[r2SCAN+rVV10] PdBa₆S₅ [C2/m], calculated at 600 K: phononic part of the thermal conductivity for heat flow along the crystallographic a axis = 2.0 W m⁻¹ K⁻¹, b-axis lattice thermal conductivity = 1.9 W m⁻¹ K⁻¹, lattice thermal conductivity along the c axis = 2.1 W m⁻¹ K⁻¹
[r2SCAN meta-GGA] 2H-SiC [P63mc], -1.6% uniaxial strain along [1-100]: lowest zone-center optical phonon frequency (negative if imaginary) = 269.8 cm^-1, orientation-averaged phonon thermal conductivity at 300 K = 504.0 W m⁻¹ K⁻¹, lattice contribution to the thermal conductivity normal to the c axis at 300 K = 533.6 W m⁻¹ K⁻¹, c-axis component of the lattice thermal conductivity tensor at 300 K = 444.8 W m⁻¹ K⁻¹, κ_l,avg (300 K, no isotope scattering) = 573.7 W m⁻¹ K⁻¹; vs observed: unstrained SiC (6H, P63mc): thermal conductivity = 490 W/(m K) (single crystal, in the basal plane, 300 K, high purity), thermal conductivity = 273 W/(m K) (single crystal, along c, 300 K, semi-insulating); unstrained SiC (hexagonal (listed as wurtzite), P63mc): thermal conductivity = 4.9 W/(cm K)
[r2SCAN+rVV10] AsOBr [C2]: formation energy = -0.94 eV/atom
[r2SCAN+rVV10] Cmc21 Si2N2O(100) on Cm ScAl3N4(010) [wurtzite (11-20)]: shortest interfacial contact distance = 1.72 Å
[r2SCAN meta-GGA] tungstenite (WS₂) [P6₃/mmc], O-O pair (O_S–O_S): E_b for (O_S–O_S)⁰ from O_S⁰ + O_S⁰ (positive means attraction) = 0.20 eV
[r2SCAN meta-GGA] Ni₃RhSr₂Sb₄ [P4̄m2]: average DOS within approximately ±0.4 eV of the Fermi level = 0.596 states/eV per atom
[r2SCAN+rVV10] La2MgSb4 [P-4m2]: mean La Bader volume = 23.9 Å^3, mean Mg Bader volume = 8.1 Å^3, mean Sb Bader volume = 39.5 Å^3
[PET-MAD-S 1.6 (machine-learned potential)] HgCaCl₂ [R3̄m]: formation energy = -1.97 eV/atom
[HSE06 hybrid DFT] NbCsBr₆ [R3̄m]: formation energy = -1.31 eV/atom
[r2SCAN+U] wilhelmkleinite (ZnFe₂As₂O₁₀H₂): m*_DOS (electrons) = 27 m0, effective density of states in the conduction band at 300 K = 3.4e+21 per cm³, separation between the lowest conduction band and the next one of the same spin = 0.00 eV, effective mass of holes = 8.2 m0, hole DOS effective mass = 11 m0, effective density of states in the valence band at 300 K = 8.6e+20 per cm³
[r2SCAN+rVV10] Fm-3m Pt(111) on P4bm Ba2TiSi2O8(100) (remark: this method failed a lab check: work of separation): work of interfacial separation = 0.87 J m⁻²
[r2SCAN+rVV10] Sc₂S₃ [P3̄m1], calculated at 600 K: median v_g (heat carriers, highest-κ direction) = 2.7 km/s, median phonon scattering time for heat-carrying modes in the direction of best heat conduction = 3.7 ps
[r2SCAN+rVV10] monolayer WS2 on HfTe2: unrelaxed work of adhesion = 0.261 J m⁻², interlayer distance = 3.534 Å, contact work function = 4.886 eV, shift of the vacuum level caused by the 2D overlayer = -0.006 eV
[r2SCAN meta-GGA] MoAgTeO₆ [P3̄1c]: ⟨μ_spin(Mo)⟩ including induced moments = 0.79 μB
[DFT (PBEsol)] Sn₂Be₂P₃Sb [C2]: average volume per atom = 21.3 Å³ per atom
[ensemble Monte Carlo (on r2SCAN's valleys corrected by HSE06)] Ga₂S₃ [Imm2], bands: hse06, direction: fastest, kelvin: 600, field: 100, length: 50: peak electron drift velocity at 600 K = 0.97 10⁷ cm/s, field E at which electron v_d reaches 90% of v_max at 600 K = 73 kV/cm, drop in electron drift velocity from its peak to its value at twice the peak field at 600 K = 15 %, electron drift velocity at 100 kV/cm and 600 K = 0.97 10⁷ cm/s, average electron energy at 100 kV/cm and 600 K = 0.252 eV, transient electron drift velocity averaged over the initial 50 nm at 100 kV/cm and 600 K = 1.10 10⁷ cm/s
[r2SCAN meta-GGA] MnCuGeS₄ [Imma]: phonon free energy F_ph(50 K) = 38 meV atom⁻¹, phonon free energy F_ph(100 K) = 36 meV atom⁻¹, phonon free energy F_ph(200 K) = 21 meV atom⁻¹, phonon free energy F_ph(298 K) = -4 meV atom⁻¹, phonon free energy F_ph(600 K) = -123 meV atom⁻¹, phonon free energy F_ph(1000 K) = -338 meV atom⁻¹
[r2SCAN meta-GGA] CoMg₂Ge [P6₃/mmc]: real part of the relative permittivity at 633 nm = 3.2, ε_2 at 633 nm = 14
[PBEsol+DMFT] (101̄1) Ga₂Fe₃ surface [R3̄m], 4.2 Å thick layer: largest local d moment surviving at long times in the paramagnet = 2.561 μB, largest instantaneous d-shell magnetic moment = 2.748 μB
[r2SCAN meta-GGA] Hf₂₇P₁₆ [Immm]: Hf 5d electron count per atom (filled states) = 3.2, occupied Hf 5d band center relative to the Fermi level = -2.53 eV, P 3p electron count per atom (filled states) = 3.7, occupied P 3p band center relative to the Fermi level = -4.45 eV
[revPBE+D3] Tl-2212 (Cu₂CaBa₂Tl₂O₈): average volume per atom = 14.9 Å³ per atom; vs observed: volume = 14.52 Å³/atom (diffraction)
[r2SCAN meta-GGA] InSc₈S₄ [I4/m]: mean imaginary relative permittivity ε″ due to interband transitions in the 800–2500 nm range = 34.9, volume-normalized absorption cross-section of a small spherical particle in water, averaged over λ = 700–1350 nm = 8.0 μm² per μm³, volume-normalized absorption cross-section of a small spherical particle in water, averaged over λ = 400–700 nm = 21.3 μm² per μm³
[r2SCAN+rVV10] RhY₆Te₅ [C2/m]: shear modulus = 33.0 GPa, tensile modulus = 82.0 GPa, Poisson ratio = 0.24, density ρ = 6.10 g/cc, B = 53.5 GPa, universal anisotropy index (5G_V/G_R + K_V/K_R − 6) = 0.49
[r2SCAN meta-GGA] In3Sn5 [Pmmm]: C11 = 52.1 GPa, C12 = 45.4 GPa, C13 = 52.8 GPa, C22 = 52.3 GPa, C23 = 39.3 GPa, C33 = 54.3 GPa
[r2SCAN shifted to the HSE06 gap] ZnBa₂B₆O₁₂ [P1̄]: n (λ = 589 nm, E nearly ⊥ ab) = 1.60, refractive index at 589 nm for light polarized at 8° to a = 1.69, real part of the refractive index at 589 nm with the electric field 22° off the b axis = 1.69
[r2SCAN meta-GGA] Rh₂VTa [P4/mmm]: DOS(E_F) (with SOC) = 0.68 per eV per atom, cohesive energy per atom with spin-orbit coupling (SOC) = 6.16 eV/atom
[r2SCAN meta-GGA] ordered Ba₁.₅Ca₀.₅Si [Ibam], calculated at 300 K: cutoff frequency for 50% of the phonon heat transport in 100 nm grains = 46 cm^-1, cutoff frequency for 90% of the phonon heat transport in 100 nm grains = 150 cm^-1
[r2SCAN meta-GGA] Sc2RhSn [P4/mmm]: electric field gradient V_zz at Sn = -15.8 ×10²¹ V/m², Sn quadrupolar asymmetry parameter η_Q = 0.00
[r2SCAN+rVV10] R3̄m RbLuS₂(101̄1)/P6₃/mmc MoTe₂(0001) stack, fit 2: work of interfacial separation = 0.215 J m⁻², shortest interfacial contact distance = 3.47 Å, interface dipole Δ = -0.936 eV
[r2SCAN meta-GGA] Sn₄Rh [I4₁/acd]: bulk modulus B_0 = 74 GPa
[r2SCAN meta-GGA] Ti₃CSbN [P3̄m1]: electric field gradient V_zz at N = -0.12 ×10²¹ V/m², N quadrupolar asymmetry parameter η_Q = 0.00, magnitude of the N quadrupole coupling constant = 0.060 MHz, N NQR frequency ν_NQR (highest line) = 0.045 MHz
[r2SCAN meta-GGA] CaSeO3 [P21/c]: Raman shift Δν̃ of the most intense peak = 813 cm^-1, % of total integrated Raman intensity in the dominant peak = 42, scattering efficiency of the strongest Raman line = 300 ×10⁻⁹ per cm per sr, total Raman scattering efficiency = 700 ×10⁻⁹ per cm per sr, average electronic dielectric constant = 3.28